Simulation summary

## ZnCrO4 in P21/c
r²SCAN results
absolute value of eQV_zz/h at the chromium nucleus: 8.67 MHz
highest pure quadrupole resonance frequency of chromium: 4.87 MHz

## AgInF5 in Immm
r²SCAN results
remark: has imaginary modes
minimum phonon frequency (negative if imaginary): -138 cm⁻¹
ω_max: 640 cm⁻¹
zone-center wavenumber νLO of the highest longitudinal mode: 640 cm⁻¹

## Ba5In4Po4S7 in Imm2
r2SCAN+rVV10 results
ΔEf: -1.49 eV per atom

## Y4Ni2Ge4Bi in C2/m
r²SCAN results
colour parameter L*: 75
color coordinate a*: 1
CIELAB b*: 5
CIELAB chroma C*: 5

## ScAg4Al in F-43m, with the lattice vectors of ScCu4Al
HSE06 results
remark: without LO-TO splitting
highest Γ-point phonon frequency: 477 cm⁻¹

## MnAl2SeS3 in P1
r²SCAN results
stiffness coefficient c45: -0.2 GPa
stiffness coefficient c46: -0.6 GPa
stiffness coefficient c56: 0.6 GPa

## LaCu3Ge2(10-10) surface in P63/mmc, 7.1 Å slab
HSE12 results
density of states N(E) averaged over approximately EF ± 0.2 eV: 0.338 states/eV per atom

## Sc5Cu4Ga in P4/mmm
r²SCAN results
D(EF): 0.67 per eV per atom

## Cd2Y6Ga3Si in I4mm
r²SCAN results
V/N: 23.6 Å³ per atom

## LuTaO4 in I41/a, native Lu interstitial, defect formation energy minimized over growth conditions
r2SCAN with HSE06 band edges results
formation energy at the VBM for charge state +3: -6.08 eV
formation energy at the VBM for charge state +2: -1.89 eV

## SrCu2F8 in I422
r2SCAN with spin–orbit coupling results
remark: The holes are so heavy that they may hop rather than move in bands, which the calculation assumes
undoped thermopower S at 900 K with relaxation time inversely proportional to the DOS: -220 μV K⁻¹

## RaYb2F8 in C2/m
r²SCAN results
saturation magnetization: 0.15 T

## kojonenite (Pd7SnTe2)
r²SCAN results
colour parameter L*: 78
color coordinate a*: 5
CIELAB b*: 10
CIELAB chroma C*: 11

## W3MnIr4 in I4/mmm
r²SCAN results
modulus of elasticity in shear: 175 GPa
Young modulus: 444 GPa
Poisson ratio: 0.27
mass per unit volume: 19.6 g cm⁻³
bulk modulus: 319 GPa
universal anisotropy index (5G_V/GR + KV/KR − 6): 0.46

## Sn4Ge7C in P3m1
LDA results
density of states N(E) averaged over approximately EF ± 0.4 eV: 0.239 states/eV per atom

## LiNbO3-type ZnGeO3 in R3c, Al incorporated on the Ge sublattice, defect formation energy minimized over growth conditions
r2SCAN with HSE06 band edges results
formation energy at the VBM for charge state +1: 1.75 eV
formation energy at the VBM for charge state 0: 1.68 eV
formation energy at the VBM for charge state -1: 2.42 eV

## In7GaP5Sb3 in R3m
HISS results
calculated direct gap Eg,dir: 0.217 eV

## TiSb3P in Pm
HSE06 results
density of states N(E) averaged over approximately EF ± 0.2 eV: 0.439 states/eV per atom

## Tl2CuBrCl3 in Cmmm
r2SCAN+U+rVV10 results
V/N: 25.5 Å³ per atom

## MnCo8 in I4/mmm
r²SCAN results
total magnetic moment per atom: 2.00 μB per atom

## CaPdPtAl2 in P4/nmm
r²SCAN results
modulus of elasticity in shear: 21.3 GPa
Young modulus: 59.9 GPa
Poisson ratio: 0.41
mass per unit volume: 7.01 g cm⁻³
bulk modulus: 104 GPa
universal anisotropy index (5G_V/GR + KV/KR − 6): 1.2

## In2GaAlTe4 in P3m1
r²SCAN results
ΔEf: -0.45 eV per atom

## Rb2TcCl5F in I4mm
r2SCAN+rVV10 shifted to the HSE06 gap results
long-wavelength limit of the optical refractive index n∞: 1.81
high-frequency dielectric constant: 3.27
optical constant n at 589 nm: 1.86
long-wavelength birefringence: 0.081
double refraction for 589 nm light: 0.099
Abbe's number: 21

## Ho(TeO3)Cl in Pnma
r²SCAN results
V/N: 19.3 Å³ per atom
experimental value: volume = 19.18 Å³/atom (diffraction)